Experimental results

Experiment gives YbMnSi (Pnma, 12 atoms per cell, diffraction) a unit cell volume of 214.5 Å³.
Experiment gives CsAu3S2 (P-3m1, Z = 1, diffraction) a unit cell volume of 168.7 Å³.
Experiment gives HfCl (R-3m, hexagonal axes, Z = 6, Guinier X-ray powder diffraction) a unit cell volume of 261.4 Å³.
Experiments find that MnSe (alpha, NaCl type, Fm-3m, Z = 4) has a unit cell volume of 163 Å³.
Experiment gives CuTlSe2 (chalcopyrite, I-42d, 16 atoms per cell, 298 K) a unit cell volume of 394.3 Å³.
Experiments find that SrMg6Ga6Se16 (P-6, Z = 3, 300 K, diffraction) has a unit cell volume of 2087 Å³.
Experiments find that KOs2O6 (Fd-3m, Z = 8, diffraction) has a unit cell volume of 1026 Å³.
Experiments find that CuRh2S4 (cuprorhodsite, Fd-3m, 56 atoms per cell) has a unit cell volume of 937.7 Å³.
Experiments find that Pr2P2AuO (C2/m, Z = 4, 293 K, diffraction) has a unit cell volume of 477.3 Å³.
Experiments find that Hg6Cl3O2 (Ia-3d, Z = 16, diffraction) has a unit cell volume of 4124 Å³.
Experiments find that KCrH4C4O10 (C2/m, Z = 2, 298 K, diffraction) has a unit cell volume of 471.8 Å³.
Experiments find that FeSe (NiAs type, P63/mmc, Z = 2, given for 50-53 at% Se) has a unit cell volume of 66.22 Å³.
Experiment gives NaC4O2N7H6 (P21/c, Z = 4, 163 K, diffraction) a unit cell volume of 787.2 Å³.
Experiments find that LaCd (Pm-3m, Z = 1, diffraction) has a unit cell volume of 59.32 Å³.
Experiment gives C16H16CuN2O10 (P-1, Z = 1, 296 K, diffraction) a unit cell volume of 457.3 Å³.
Experiments find that P4S3 (Pnma, 56 atoms per cell, diffraction) has a unit cell volume of 1360 Å³.